Simulation summary

r2SCAN+rVV10 predicts that H4LiN2Rb in Pnma, orthorhombic has a volume of 10 Å³/atom. DFT-r2SCAN gives Y2Au4Ga5 intermetallic in Fmmm, orthorhombic a volume of 20 Å³/atom. r2SCAN+rVV10 predicts that Mo2NbSe4Te2 in P3m1, trigonal has a volume of 23 Å³/atom. DFT-r2SCAN predicts that the tungsten nitride W7N8 in Cmmm, orthorhombic has a volume of 11 Å³/atom. r2SCAN+rVV10 predicts that C8H20I4N2Pb in P21/c has a volume of 13 Å³/atom. DFT-r2SCAN predicts that CaCdC2N4 in R-3m (1 + 1 superlattice) has a volume of 14 Å³/atom. DFT-r2SCAN gives BiOs2O6 in C2/c a volume of 12 Å³/atom. r2SCAN+rVV10 gives the barium uranium telluride BaUTe4 in C2/m, monoclinic a volume of 35 Å³/atom. When unstrained VO2 (Pnma) is measured, the volume is 11.21 Å³/atom (diffraction). HSE12s predicts that paramontroseite vanadium(IV) oxide ((010)-plane biaxial strain: +1.2%) has a volume of 11 Å³/atom. Experiment gives CdHgO2 (C2/m) a volume of 15.04 Å³/atom (diffraction). DFT-r2SCAN gives CdHgO2 in R-3m a volume of 17 Å³/atom. PET-OMAD-S (machine-learned potential) predicts that ZrPtZn2 intermetallic in F-43m, cubic has a volume of 16 Å³/atom. HSE12s predicts that V3Ag intermetallic in Cmmm, orthorhombic (remark: doubtful: it relaxed to a cell whose proportions differ from the given one's by over 8%) has a volume of 14 Å³/atom. vdW-DF-C09 gives MgPt5As in P4/mmm a volume of 16 Å³/atom. DFT-PBEsol gives the magnesium zinc telluride Mg3Zn2Te5 in I-4m2, tetragonal a volume of 31 Å³/atom. In experiments on Si (Fd-3m), the volume is 20.02 Å³/atom (diffraction). SCC-DFTB (tight binding) gives bct Si in I4/mmm a volume of 22 Å³/atom. rVV10 predicts that Sr2Mg3O5 in Immm (+0.8% uniaxial strain along [001]) has a volume of 13 Å³/atom. DFT-r2SCAN gives CGe4Sn in I-4m2, tetragonal a volume of 21 Å³/atom. r2SCAN+U gives RbCuAlF6 in Pnma a volume of 13 Å³/atom. DFT-PBEsol predicts that BaSb3 in P21/c (at 2 GPa) has a volume of 32 Å³/atom. DFT-r2SCAN gives Ga2AlP2Sb in I-4m2 (at 4.5 GPa) a volume of 22 Å³/atom. DFT (LDA) predicts that WAg2Cu intermetallic in I4/mmm, tetragonal has a volume of 15 Å³/atom. DFT-r2SCAN gives Na3ErSc2Se6 in C2/m a volume of 24 Å³/atom. r2SCAN+U gives Ca2VO3 in C2/m a volume of 12 Å³/atom. DFT-PBEsol gives Ti3ReNi2 intermetallic in P4/mmm, tetragonal (uniaxially strained by +1.5% along [100]) a volume of 14 Å³/atom.